Simulation summary

With HSE06 hybrid DFT, we obtain for Rb8Fe2O7 [P21/c] a max. abs. magnetic moment per Fe atom (within atomic spheres) of 3.74 Bohr magnetons and a max. abs. magnetic moment per O atom (within atomic spheres) of 0.19 Bohr magnetons.
With HSE06 hybrid DFT, we obtain for GdMnCl6 [C2] a max. abs. magnetic moment per Gd atom (within atomic spheres) of 6.95 Bohr magnetons and a max. abs. magnetic moment per Mn atom (within atomic spheres) of 3.73 Bohr magnetons.
Calculations on Ca2FeRhO6 [P21/c] with HSE06 hybrid DFT yield a max. abs. magnetic moment per Fe atom (within atomic spheres) of 3.93 Bohr magnetons, a max. abs. magnetic moment per Rh atom (within atomic spheres) of 0.97 Bohr magnetons and a max. abs. magnetic moment per O atom (within atomic spheres) of 0.26 Bohr magnetons.
With HSE06 hybrid DFT, we obtain for Mn3Si3O10 [C2/c] a max. abs. magnetic moment per Mn atom (within atomic spheres) of 4.23 Bohr magnetons.
Calculations on Ag2CrO5 [C2/c] with HSE06 hybrid DFT yield a max. abs. magnetic moment per O atom (within atomic spheres) of 0.45 Bohr magnetons and a max. abs. magnetic moment per Ag atom (within atomic spheres) of 0.36 Bohr magnetons.
Calculations on In2CrCl2F2 [P-1] with HSE06 hybrid DFT yield a max. abs. magnetic moment per Cr atom (within atomic spheres) of 3.08 Bohr magnetons.
With HSE06 hybrid DFT, we obtain for AgZnPdF6 [C2/c] a max. abs. magnetic moment per Pd atom (within atomic spheres) of 0.63 Bohr magnetons and a max. abs. magnetic moment per F atom (within atomic spheres) of 0.11 Bohr magnetons.
With HSE06 hybrid DFT, we obtain for Fr5OsO6 [C2/m] a max. abs. magnetic moment per Os atom (within atomic spheres) of 0.42 Bohr magnetons.
Calculations on SrV3O7 [Pnma] with HSE06 hybrid DFT yield a max. abs. magnetic moment per V atom (within atomic spheres) of 0.71 Bohr magnetons.
Calculations on MnSO4 [Pnma] with HSE06 hybrid DFT yield a max. abs. magnetic moment per Mn atom (within atomic spheres) of 4.23 Bohr magnetons. Measurements on MnSO4 (Cmcm) find an ordered moment of 4.8 μB (for Mn, 4.2 K, neutron powder diffraction).
With HSE06 hybrid DFT, we obtain for Sr5Mn5O13 [P4/m] a max. abs. magnetic moment per Mn atom (within atomic spheres) of 3.20 Bohr magnetons.
With HSE06 hybrid DFT, we obtain for KTl2MnCl6 [P-1] a max. abs. magnetic moment per Mn atom (within atomic spheres) of 3.72 Bohr magnetons.
With HSE06 hybrid DFT, we obtain for K3UBr6 [P21/c] a max. abs. magnetic moment per U atom (within atomic spheres) of 2.78 Bohr magnetons.
With HSE06 hybrid DFT, we obtain for Ca2BiMnO6 [P21/m] a max. abs. magnetic moment per Mn atom (within atomic spheres) of 3.37 Bohr magnetons.
With HSE06 hybrid DFT, we obtain for KFeCl2F [P4/mmm] a max. abs. magnetic moment per Fe atom (within atomic spheres) of 3.39 Bohr magnetons.
Calculations on C3H9Cl3MnN2O2 [Pca21] with HSE06 hybrid DFT yield a max. abs. magnetic moment per Mn atom (within atomic spheres) of 4.28 Bohr magnetons.
Calculations on La2MgVO6 [R-3] with HSE06 hybrid DFT yield a max. abs. magnetic moment per V atom (within atomic spheres) of 0.78 Bohr magnetons.
Calculations on 9R-cesium nickel fluoride with HSE06 hybrid DFT yield a max. abs. magnetic moment per Ni atom (within atomic spheres) of 1.76 Bohr magnetons. In the lab, CsNiF3 (P63/mmc) shows an ordered moment of 2.26 μB (for Ni, neutron diffraction).
Calculations on Zr2NbTe6 [C2/m] with HSE06 hybrid DFT yield a max. abs. magnetic moment per Nb atom (within atomic spheres) of 0.54 Bohr magnetons.
With HSE06 hybrid DFT, we obtain for KCdFe2Br8 [C2/m] a max. abs. magnetic moment per Fe atom (within atomic spheres) of 3.95 Bohr magnetons and a max. abs. magnetic moment per Br atom (within atomic spheres) of 0.17 Bohr magnetons.
Calculations on (O2)PtF6 [R-3] with HSE06 hybrid DFT yield a max. abs. magnetic moment per Pt atom (within atomic spheres) of 0.60 Bohr magnetons, a max. abs. magnetic moment per O atom (within atomic spheres) of 0.43 Bohr magnetons and a max. abs. magnetic moment per F atom (within atomic spheres) of 0.12 Bohr magnetons.
Calculations on TlCrGe2Br8 [P-3] with HSE06 hybrid DFT yield a max. abs. magnetic moment per Cr atom (within atomic spheres) of 2.90 Bohr magnetons.
With HSE06 hybrid DFT, we obtain for CoMnFeO4 [P4122] a max. abs. magnetic moment per Fe atom (within atomic spheres) of 4.01 Bohr magnetons, a max. abs. magnetic moment per Mn atom (within atomic spheres) of 3.35 Bohr magnetons, a max. abs. magnetic moment per Co atom (within atomic spheres) of 2.48 Bohr magnetons and a max. abs. magnetic moment per O atom (within atomic spheres) of 0.14 Bohr magnetons.
With HSE06 hybrid DFT, we obtain for RuO2 [C2/m] a max. abs. magnetic moment per Ru atom (within atomic spheres) of 1.06 Bohr magnetons.
With HSE06 hybrid DFT, we obtain for Na2Co2F7 [C2/m] a max. abs. magnetic moment per Co atom (within atomic spheres) of 3.21 Bohr magnetons and a max. abs. magnetic moment per F atom (within atomic spheres) of 0.10 Bohr magnetons.
With HSE06 hybrid DFT, we obtain for HgIn5Br6 [C2/m] a max. abs. magnetic moment per In atom (within atomic spheres) of 0.28 Bohr magnetons.
With HSE06 hybrid DFT, we obtain for MgZn6Mn12O24 [P1] a max. abs. magnetic moment per Mn atom (within atomic spheres) of 4.04 Bohr magnetons and a max. abs. magnetic moment per O atom (within atomic spheres) of 0.14 Bohr magnetons.
Calculations on Co2FeGeO6 [R3] with HSE06 hybrid DFT yield a max. abs. magnetic moment per Fe atom (within atomic spheres) of 3.97 Bohr magnetons, a max. abs. magnetic moment per Co atom (within atomic spheres) of 2.59 Bohr magnetons and a max. abs. magnetic moment per O atom (within atomic spheres) of 0.14 Bohr magnetons.
Calculations on Ga2VMoO6 [C2/c] with HSE06 hybrid DFT yield a max. abs. magnetic moment per Mo atom (within atomic spheres) of 1.75 Bohr magnetons and a max. abs. magnetic moment per V atom (within atomic spheres) of 1.51 Bohr magnetons.
Calculations on BaNdMn2O6 [P4/mmm] with HSE06 hybrid DFT (remark: 4f moments left out) yield a max. abs. magnetic moment per Mn atom (within atomic spheres) of 3.13 Bohr magnetons.
With HSE06 hybrid DFT, we obtain for CsCuMn2Cl8 [P-3] a max. abs. magnetic moment per Mn atom (within atomic spheres) of 4.20 Bohr magnetons, a max. abs. magnetic moment per Cu atom (within atomic spheres) of 0.76 Bohr magnetons and a max. abs. magnetic moment per Cl atom (within atomic spheres) of 0.10 Bohr magnetons.
Calculations on SrNiF4 [Cmcm] with HSE06 hybrid DFT yield a max. abs. magnetic moment per Ni atom (within atomic spheres) of 1.73 Bohr magnetons.